Lu2Rh3Cd (P-3m1) was studied in DFT (r2SCAN), where its net magnetic moment μ equals 0.00 Bohr magnetons per atom.
CsGdZnTe3 (Cmcm) was studied in r²SCAN+rVV10, where its E_form equals -1.30 eV per atom.
La2URu3 (P6_3/mmc) was studied in DFT (PBEsol), where its density ρ equals 11.29 g/cm3 and its electronic density of states at the Fermi level N(EF) equals 0.44 per eV per atom.
Within DFT (r2SCAN), GdMnNiB6 (Imm2) is found to have an energy relative to competing phases of 66 meV per atom and an electronic density of states at the Fermi level N(EF) of 0.27 per eV per atom.
Ta2WCu (P4/mmm) was studied in MACE-MPA-0 (machine-learned potential), where its wavenumber of the lowest-lying optical phonon at the Brillouin zone centre (negative if imaginary) equals 87.56 1/cm.
Mg5BeP4 (P-3m1) was studied in r²SCAN with independent particles and HSE06's gap, where absorption reaches 1 per μm (remark: 1.11 eV above the gap), where its photon energy at which the absorption coefficient reaches 1 μm⁻¹ equals 2.56 eV.
Within DFT (r2SCAN), Au (Im-3m) (no spin) is found to have a density ρ of 18.55 g/cm3, a cohesive energy of 3.37 eV per atom and an electronic density of states at the Fermi level N(EF) of 0.268 per eV per atom. Measurements on Au (Fm-3m) find a density of 19.3 g/cm³ (pure) and a cohesive energy of 87.3 kcal/mol (0 K).
Within r²SCAN+rVV10, MnNi2P2 (P-3m1) is found to have an E_form of -0.52 eV per atom.
Within DFT (r2SCAN), Sr2CaBr6 (Pnnm) is found to have a net magnetic moment μ of 0.00 Bohr magnetons per atom.
Within DFT (PBEsol), Al2S3 (Cc) is found to have a density ρ of 2.349 g/cm3 and a lattice angle β of the conventional cell of 121.6 degrees. Experiment gives Al2S3 (wurtzite) a density of 2550 kg/m³.
α-moly disilicide (I4/mmm) (compare: mixture) was studied in PBEsol against the same mixture, where its PBEsol energy relative to the mixture of competing phases equals -192 meV per atom.
Within DFT (r2SCAN), SrRh2BeSi (I4mm) is found to have a bulk modulus B of 68 GPa.
Within DFT (PBEsol), RuMoCSi (P3m1) is found to have a c13 of 271.7 GPa, a c33 of 361.8 GPa, a c44 of 129.1 GPa, a direction-averaged Drude plasma frequency of 3.902 eV, a ħω_p,ab of 4.291 eV and a c-axis Drude plasma frequency of 2.978 eV.
Within DFT (PBE), MgFeGe (Pnma) is found to have a largest site-resolved magnetic moment of 1.85 μB, a magnetization of 0.00 T, a spin polarization ratio at the Fermi energy (absolute value) of 0.0 % and an energy by which FM order is favored over the best competing order of -45 meV per magnetic atom.
sphalerite (zinc monosulfide) was studied in HSE06@PBE, where its computed band gap equals 3.40 eV. When it is measured, the band gap is 3.6 eV (β, 0 K).
Within evGW0 from PBE, β-antimony dioxide (C2/c) is found to have a minimum direct band gap (evGW0) of 4.26 eV. In experiments on SbO2 (Pna21), the band gap is 3.26 eV (powder, UV-vis absorption at room temperature).